Computed values

EuH4Zn in No. 62 / DFT-HSE06 / theoretical band gap E_g 1.86 eV
Cl6RbRe in No. 148, (10-10) plane strained biaxially by +1%, remaining dimensions unchanged / DFT-r2SCAN / theoretical band gap E_g 0.00 eV
BeK4P2 in No. 166 / HSEsol / theoretical band gap E_g 1.73 eV
matlockite-type strontium fluorochloride / DFT-HSE06 / theoretical band gap E_g 7.36 eV
cubic silver tungstate, at the r2SCAN geometry / DFT-HSE06 / theoretical band gap E_g 3.31 eV; vs experimental value: band gap = 3.21 eV (powder, diffuse reflectance)
CoAuCu in P3m1, +3% biaxial strain in the (11-20) plane, other dimensions held / HISS / theoretical band gap E_g 0.00 eV
rutile TiO2 in P42/mnm / GLLB-SC / theoretical band gap E_g 3.87 eV; vs experimental value: band gap = 3.0 eV (rutile)
silicon phosphide in No. 166 / HSE06+D3(BJ) / theoretical band gap E_g 0.57 eV; vs experimental value: SiP (Cmc21): band gap = 1.71 eV
hcp iridium, (11-20)-plane biaxial strain: +2.4% / DFT-HSE06 / theoretical band gap E_g 0.00 eV; vs experimental value: unstrained Ir (phase not stated): band gap = 0 eV (metallic, no gap)
SSeSi in No. 46, (010)-plane biaxial strain: -1% / rVV10 (remark: doubtful: it relaxed to a cell whose proportions differ from the given one's by over 8%) / theoretical band gap E_g 1.81 eV
potassium hexafluoroarsenate in No. 148 / DD-r²SCANH with spin-orbit coupling / theoretical band gap E_g 12.64 eV
ScMn2Al5 in I4/mmm / PBEsol+DMFT / theoretical band gap E_g 0.00 eV
YMgCu10 in Pmmm / DFT-r2SCAN / theoretical band gap E_g 0.00 eV
NbPtGa in F-43m / DFT-HSE06 / theoretical band gap E_g 1.07 eV
ZrTi2Se6 in P-3m1, -2.4% uniaxial strain along [1-100] / mBEEF / theoretical band gap E_g 0.00 eV
Li3O6SbZn2 in No. 12 / DD-r²SCANH with spin-orbit coupling / theoretical band gap E_g 5.98 eV